Simulation summary

Crystal & Symmetry & System & Functional & Remark & Result & lab value \\
\hline
BaSrAs & No. 156 & - & r2SCAN+rVV10 & - & exfoliation energy (E_exf) 39.5 meV/Å²; E_exfol/atom 244 meV per atom; E_exf (lower-energy stacking) 40.2 meV/Å²; density of states D(E_F) of the free-standing layer 1.40 per eV per atom; ΔV_vac across the monolayer 0.05 eV & - \\
Ti6PtAu & Pm-3 & neutral Au vacancy, 32-atom cell & AM05 & - & density of electronic states g(E) within roughly 0.4 eV on either side of the Fermi level 1.272 states/eV per atom & - \\
diamond cubic Si & Fd-3m & vacancy of Si next to interstitial F & DFT-r2SCAN & - & pairing energy (isolated defects minus complex) for V_Si^0 + F_i^+1 → (V_Si-F_i)^+1 2.30 eV; pairing energy (isolated defects minus complex) for V_Si^-1 + F_i^+1 → (V_Si-F_i)^0 2.56 eV; pairing energy (isolated defects minus complex) for V_Si^0 + F_i^-1 → (V_Si-F_i)^-1 2.51 eV & - \\
TeSeO4 & Cc & (100) surface, ending in O over TeSeO2, from the bulk band edges & DFT-HSE06 & - & surface ionization energy 7.72 eV & - \\
RbAg3Te2 & No. 164 & - & r2SCAN+D4 & - & average volume per atom 35.3 Å³/atom & RbAg3Te2 (C2/m): volume 28.47 Å³/atom (diffraction) \\
Ti2MnIr2CuGa2 & P-4m2 & - & DFT-r2SCAN & - & plasma frequency 1.43 eV; root-mean-square Fermi velocity 1.98 ×10⁵ m/s; ρ_0 × λ 50.4 ×10⁻¹⁶ Ω m²; lowest plasma frequency ω_p 1.30 eV; largest principal plasma frequency 1.49 eV; product of bulk resistivity and mean free path (ρ_0λ) along the optimal axis 46.2 ×10⁻¹⁶ Ω m² & - \\
C6H18Cr2N12 & R-3 & +1.6% uniaxial strain along [1-100], other dimensions held & rVV10 & - & maximum spin magnetic moment on a single atom 2.666 μB; energy relative to the unstrained structure 0.221 meV per atom; applied uniaxial stress (σ > 0 for tension) 0.441 GPa & - \\
Pt5InP & No. 123 & - & DFT-r2SCAN & - & √⟨v_F²⟩ 6.37 10⁵ m/s; plasma energy along the a direction 3.24 eV; plasma frequency along the b axis 3.24 eV; plasma frequency ω_p along c 3.90 eV & - \\
TlI-type tin monosulfide & - & - & r2SCAN + spin-orbit coupling & The undoped crystal's own electrons and holes change the coefficient by 10 μV/K or more up to 10¹⁸ per cm³ at 600 K and up to 10¹⁹ at 900 K, and the second set's often at heavier doping and lower temperature too. Those values hang on the gap, and on giving electrons and holes the same relaxation time. r2SCAN usually makes a gap too narrow. HSE06 gives these bands a gap of 0.55 eV & intrinsic thermopower at 300 K 191 μV K⁻¹; intrinsic thermopower at 600 K 99 μV K⁻¹; intrinsic thermopower at 900 K 60 μV K⁻¹ & - \\
Sc5Ag4In & No. 123 & - & DFT-r2SCAN & - & C11 114 GPa; C12 68.2 GPa; C13 74.1 GPa; C33 109 GPa; C44 52.4 GPa; C66 50.6 GPa & - \\
SrSnF6 & No. 225 & valence-band holes & HSE06 + spin-orbit coupling & The holes are so heavy that they may hop rather than move in bands, which the calculation assumes & peak thermoelectric power factor per relaxation time at 300 K 21 ×10¹⁰ W/(m K² s); peak thermoelectric power factor per relaxation time at 600 K 22 ×10¹⁰ W/(m K² s); peak thermoelectric power factor per relaxation time at 900 K 19 ×10¹⁰ W/(m K² s) & - \\
Ba2CuO2Cl2 & No. 139 & - & DFT (LDA) & without LO-TO splitting & top zone-centre optical mode 413 1/cm & - \\
PdP2S6 & No. 5 & - & r2SCAN+rVV10 & - & hole effective mass along the b axis 1.0 m_0; a-axis hole mass m_h,a 1.2 m_0; effective mass of holes along c* 6.4 m_0 & - \\
alpha-beryllium chloride & No. 72 & - & r2SCAN+rVV10 & - & Cl quadrupolar coupling magnitude 19.9 MHz; highest nuclear quadrupole resonance frequency of chlorine 9.95 MHz & - \\
(001)-oriented Mg3Ag4 surface & No. 139 & Ag-terminated, with Mg beneath & DFT-r2SCAN & - & mean of the two principal surface stresses (tension positive) 1.6 N/m & - \\
ScPt2Zn & No. 139 & [100] axis strained uniaxially by -0.75% & HISS & - & average volume per atom 15.5 Å³/atom & - \\
K2NiRhF6 & I4/mmm & - & r2SCAN+U shifted to the HSE06 gap & - & n_∞ 1.59; clamped-ion dielectric permittivity ε(∞) 2.51; index of refraction at 589 nm 1.61; birefringence in the long-wavelength limit 0.006; birefringence at 589 nm 0.006; V_d 28 & - \\
ordered BaTe0.25Se0.75 & No. 47 & - & r2SCAN+rVV10 and r2SCAN & - & valence-band Fröhlich constant 2.49; h⁺ polaron binding energy 51 meV; hole-polaron mass m_pol 1.0 m_0; average LO phonon energy 20 meV & - \\
K2LiScBr6 & No. 87 & - & DFT (LDA) & - & calculated band gap 3.01 eV & - \\
Tl2PbCr2O8 & No. 166 & - & r2SCAN shifted to the HSE06 gap & - & photon energy at which the direct absorption coefficient reaches 1 μm⁻¹ 3.32 eV; calculated absorption onset relative to the band gap 0.23 eV; photon energy at which the direct absorption coefficient reaches 10 μm⁻¹ 3.36 eV; direct-transition absorption coefficient α(589 nm) 0.00 per μm; ideal PCE at 0.5 μm absorber thickness (direct transitions only) 2.0 % & - \\
Ag4AuAl & No. 65 & - & DFT-r2SCAN & - & imaginary part of the interband dielectric function at 3 eV 5.3; imaginary part of the interband dielectric function at 5 eV 4.1 & - \\
ordered MgAuAl0.5Ga0.5 & No. 115 & - & BEEF-vdW & - & density of electronic states g(E) within roughly 0.4 eV on either side of the Fermi level 0.394 states/eV per atom; maximum zone-centre vibrational frequency of the computational cell 252.8 1/cm; mixing energy relative to MgAuGa and MgAuAl in the F-43m structure -1.643 meV per atom & - \\
MgCd2Zn3Te6 & No. 6 & Ga_Zn defect (site 3 of 3), sublattice concentration 1/12 & DD-r2SCANH & doubtful & net spin magnetization integrated over the cell 1 μB & - \\
W2RhNi8 & C2/m & - & DFT-PBEsol & - & ΔH_f -0.10 eV/atom & - \\
Fe5Co6Ge & No. 71 & - & DFT-r2SCAN & - & modulus of rigidity (G) 113 GPa; modulus of elasticity 285 GPa; Poisson's ratio ν 0.26; ρ_calc 8.46 g/cm³; bulk modulus of elasticity 197 GPa; universal anisotropy 0.47 & - \\
Rb2Na3IO6 & No. 12 & - & DFT-r2SCAN & - & energy above the hull (EAH) 22 meV per atom; cohesive energy E_c 3.29 eV/atom; ρ_calc 4.25 g/cm³; formation energy per atom including spin-orbit coupling -1.366 eV/atom & - \\
ZnH2C4O4 & C2/c & B on C's site & the study of a defect in HSE06 (with r2SCAN's lattice and size correction) & - & HSE06 donor charge transition level below the conduction band minimum 1.69 eV; acceptor transition level of the defect above the valence band maximum (HSE06) 3.08 eV; HSE06 depth of the defect's deepest level from the nearer band edge 1.69 eV & - \\
CmZrO4 & No. 166 & - & DFT-r2SCAN & - & electric field gradient (EFG) V_zz at zirconium nuclei -4.86 ×10²¹ V/m²; Zr quadrupolar asymmetry parameter η_Q 0.00; Zr quadrupolar coupling magnitude 20.7 MHz; highest nuclear quadrupole resonance frequency of zirconium 6.20 MHz & - \\
Sc3Co2Pt & No. 123 & - & DFT-r2SCAN & - & relative change in magnetic moment per unit volumetric strain, (dM/M)/(dV/V) 1.73; bulk modulus of elasticity 117 GPa & - \\
PbMgI4 & No. 12 & - & r2SCAN shifted to the HSE06 gap + spin-orbit coupling & - & calculated absorption onset relative to the band gap 0.21 eV; photon energy at which the direct absorption coefficient reaches 10 μm⁻¹ 3.01 eV; direct-transition absorption coefficient α(589 nm) 0.00 per μm; ideal PCE at 0.5 μm absorber thickness (direct transitions only) 7.6 % & - \\
AgCuZnSiSe4 & No. 82 & - & TASK & - & electron effective mass 0.19 m_0 & - \\
AgCu2PS4 & Pmn21 & +1.6% biaxial strain in the (001) plane & DFT-PBEsol & - & lowest q = 0 optical phonon frequency ν_opt (minus sign if imaginary) 38.92 1/cm & - \\